DFT results

When Na3La2UTe6 (C2/m) is calculated with HSE, the calculated energy band gap is 1.35 eV. We ran r2SCAN+rVV10 on cubic Pt (100) deposited on orthorhombic CaZrO3 (100), lattice match 4 and found that its shortest film–substrate distance is 2.04 Å and its interface dipole is 1.48 eV. When ZrMoV4 (F-43m) is calculated with r²SCAN, the calculated energy band gap is 0.00 eV. We ran r2SCAN+U on Mn4(P4O13)(PO4)(P2O7) (P-1) and found that its E_form is -2.29 eV atom⁻¹. When ZnCo(PO4)(OH) (P-1) is calculated with r2SCAN+U, the rms displacement of H along the a axis at 298 K is 0.129 Å, the b-axis RMS displacement of H at 298 K is 0.193 Å, the u_rms of H along c at 298 K is 0.148 Å, the rms displacement of P along the a axis at 298 K is 0.074 Å, the b-axis RMS displacement of P at 298 K is 0.073 Å and the u_rms of P along c at 298 K is 0.086 Å. When LaRhGa2Al4 (P4/mmm) is calculated with r²SCAN (remark: metallic, and in good metals electrons carry most of the heat), the bulk/shear modulus ratio is 1.56, the speed of longitudinal sound waves is 5.80 km s⁻¹, the v_t is 3.41 km s⁻¹, the average sound velocity is 3.78 km s⁻¹, the Θ_D is 424 K and the amorphous limit of the lattice thermal conductivity is 1.0 W/(m K). We ran r²SCAN on the (010) surface of K2Ba3Nb2Re2O13 (Cmcm) and found that its work function Φ is 0.86 eV. We ran LAK on half-Heusler HfPdSn and found that its atomic volume is 22.0 A^3/atom. In experiments on it, the volume is 20.83 Å³/atom (diffraction).